Calculations on a nearest-neighbor Mg_Al–C_Al pair in alpha-alumina (R-3c, no. 167) with r²SCAN (remark: C_Al–Mg_Al(-4) has rearranged away from the named sites; the host may rearrange around C_Al–Mg_Al(-4); C_Al–Mg_Al(-4) may not be converged; C_Al–Mg_Al(-5) has rearranged away from the named sites; the host may rearrange around C_Al–Mg_Al(-5); some electrons of C_Al–Mg_Al(-5) may be the host's own; C_Al–Mg_Al(-5) may not be converged) yield a (4−/5−) CTL above the VBM of 7.00 eV.

In the lab, Sr (Fm-3m) shows a C44 of 9.9 GPa (from measured phonon spectra). With optB86b-vdW, we obtain for Sr (strontium) (Fm-3m, no. 225) an elastic tensor component C33 of 15.3 GPa, an elastic tensor component C44 of 15.5 GPa and an elastic tensor component C66 of 15.5 GPa.

Calculations on SrCa4Te5 (I4/mmm) with HSE06 + spin-orbit coupling yield a Seebeck coefficient at zero doping and T = 900 K of -268 μV K⁻¹.

With r²SCAN, we obtain for HfTi5N5 (C2/m, no. 12) a √⟨u_a²⟩ of Hf at 298 K of 0.047 angstrom, a u_rms(Hf) along b at 298 K of 0.047 angstrom, a 298 K rms displacement ⟨u_c²⟩^(1/2) of hafnium atoms of 0.049 angstrom, a √⟨u_a²⟩ of Ti at 298 K of 0.057 angstrom, a u_rms(Ti) along b at 298 K of 0.060 angstrom and a 298 K rms displacement ⟨u_c²⟩^(1/2) of titanium atoms of 0.056 angstrom.

Calculations on Sc5Ti (Cmmm, no. 65) with r²SCAN yield a free-carrier plasma frequency of 2.01 eV, a r.m.s. Fermi speed of 2.00 ×10⁵ m/s, a bulk resistivity × electron mean free path of 27.2 ×10⁻¹⁶ Ω m², an ωp,min of 1.76 eV, a maximum Drude plasma frequency of 2.13 eV and a resistivity–mean free path product along the best axis of 24.3 ×10⁻¹⁶ Ω m².

With r²SCAN, we obtain for MgIn14TcO24 (P1, no. 1) (remark: the magnetic order is undecided) a magnetic moment per atom of 0.07 μB/atom.

Calculations on KNdPdO3 (C2/m) (at 300 K) with r²SCAN yield an ω at 50% κph accumulation (100 nm grains) of 70 cm⁻¹ and an ω at 90% κph accumulation (100 nm grains) of 312 cm⁻¹.

Calculations on Mg6Ga5Al (Immm, no. 71) with r²SCAN (remark: metallic, and in good metals electrons carry most of the heat) yield a ratio of bulk to shear moduli (K/G) of 1.87, a speed of longitudinal sound waves of 4.95 km s⁻¹, a shear sound velocity of 2.77 km s⁻¹, a Debye velocity of 3.08 km s⁻¹, a Debye temperature of 347 K and a κL,min of 0.84 W/mK.

With GGA-PBEsol, we obtain for ordered MgS0.2Se0.2Te0.6 (R3m, no. 160) a V/N of 29.5 Å³/atom.

Calculations on ScFe4Ge2 (P42/mnm) with r²SCAN yield a logarithmic volume derivative of the magnetic moment of 1.15 and a bulk modulus of 109 GPa.

With r²SCAN, we obtain for Pt on amorphous HfO2 (remark: a learned potential made the glass) a work function of the separated electrode of 5.38 eV and a work of separation with slabs frozen at the interface geometry of 1.49 J/m².

Calculations on La3Au2Zn2Si4 (Immm) with r²SCAN yield a bulk modulus K of 94 GPa.

Calculations on TiNb2Ga (P4/mmm, no. 123) with r²SCAN yield an interband contribution to ε2 at 0.5 eV of 62, an interband contribution to ε2 at 0.75 eV of 70, an interband contribution to ε2 at 1 eV of 43, an interband contribution to ε2 at 1.25 eV of 35, an interband contribution to ε2 at 1.5 eV of 27 and an interband contribution to ε2 at 2 eV of 31.

With r2SCAN+U, we obtain for GaCrTeO6 (P4_2nm, no. 102) a separation of the two highest valence bands in the VBM spin channel of 0.00 eV.

With r²SCAN, we obtain for Ba3AgPdO6 (R-3c, no. 167) a logarithmic volume derivative of the magnetic moment of 0.16 and a bulk modulus of 101 GPa.

With SevenNet-0 (machine-learned potential), we obtain for Pb6SnO8 (Fm-3m, no. 225) a lowest zone-center optical phonon frequency (negative if imaginary) of -197.3 cm⁻¹.

With r²SCAN, we obtain for Sr2ZnBiN (P4/mmm, no. 123) a 2p orbital population per N atom (occupied states) of 4.8 and a barycentre of the filled part of the N 2p band referenced to the Fermi energy of -3.00 eV.

With r2SCAN+rVV10, we obtain for the (01-12) surface of KPb12MoS14 (R-3) a γ_surf of 0.46 J/m².

Calculations on TiVMn4Al2 (P4/mmm, no. 123) with r²SCAN yield a density of 5.53 g cm⁻³, a decomposition energy (negative if stable) of 0 meV atom⁻¹, a cohesive energy per atom of 4.01 eV atom⁻¹ and a density of states at the Fermi energy of 0.55 per eV per atom.

Calculations on BaTaO2 (C2/m, no. 12) with HSE12 yield a calculated bandgap energy of 0.00 eV.

With r2SCAN+rVV10, we obtain for Pm-3m Ti3AlN(100) on P-4m2 AlInAs2(001) [zincblende (100)] a shortest interatomic distance across the interface of 2.73 angstrom and an interfacial dipole shift of -0.278 eV.

Calculations on SrAg6Au6 (Immm, no. 71) with r²SCAN yield a N(EF) of 0.27 per eV per atom.

Calculations on CaGa2SiO6 (C2/c) with r²SCAN yield a 2p orbital population per O atom (occupied states) of 5.1 and an occupied O 2p band center relative to the valence band maximum of -2.41 eV.

Calculations on Nb3Sb2Te5 (I-43m, no. 217) (600 K) with r²SCAN yield a size of cubic forces relative to harmonic forces in per cent for classical thermal motion of 17, a four-phonon percentage of the total scattering rate of heat-carrying phonons of 3 and a percentage of lattice thermal conductivity from wave-like tunnelling of 5.

Calculations on the neutral V_S defect in BaErCuS3 (Cmcm, no. 63) (S-rich growth conditions, 4c site at fractional coordinates (0, 0.94, 0.25)) with r²SCAN yield a defect formation energy (no ionic relaxation) of 4.62 eV and a change in net magnetisation with 4f moments omitted of 0.0 Bohr magnetons.

With AM05, we obtain for CaRh3GaGe (P-6m2, no. 187) a V/N of 16.9 Å³/atom.

Calculations on p-type carriers in MgGe2O5 (P-1, no. 2) with HSE06 + spin-orbit coupling yield a S (300 K, doping 1e+18 cm⁻³) of 695 μV K⁻¹, a S (300 K, doping 1e+19 cm⁻³) of 497 μV K⁻¹, a S (300 K, doping 1e+20 cm⁻³) of 301 μV K⁻¹ and a S (300 K, doping 1e+21 cm⁻³) of 121 μV K⁻¹.

With r²SCAN, we obtain for a dilute In solute in Ti3Cu3O (Fd-3m) (remark: it replaces Cu) a heat of solution ΔH_sol at the solubility limit of 0.36 eV and a volume change of the host lattice of 9.3 Å³ per solute atom.

With r²SCAN, we obtain for a nearest-neighbor Sb_Ge–As_Ge pair in germanium-I a (2+/0) CTL above the VBM of 0.28 eV.

Calculations on BeCN2 (I-4m2, no. 119) (+2% [001] uniaxial strain, lateral dimensions fixed) with HSE06+BSE yield a ground-state direct-exciton binding energy of 1.205 eV and a refractive index at 589 nm including excitonic effects of 2.028.

With r2SCAN+U, we obtain for AgCrPuO6 (P-31c, no. 163) a mean Bader atomic volume of silver of 15.6 Å³, a mean Bader atomic volume of chromium of 7.2 Å³, a mean Bader atomic volume of plutonium of 13.4 Å³ and a mean Bader atomic volume of oxygen of 12.7 Å³.

With r²SCAN, we obtain for NiCu3 (R-3m, no. 166) a volume-normalized absorption cross section of a small nanosphere in water (400–700 nm) of 21 μm²/μm³ and a volume-normalized absorption cross section of a small nanosphere in water (700–1350 nm) of 3.7 μm²/μm³.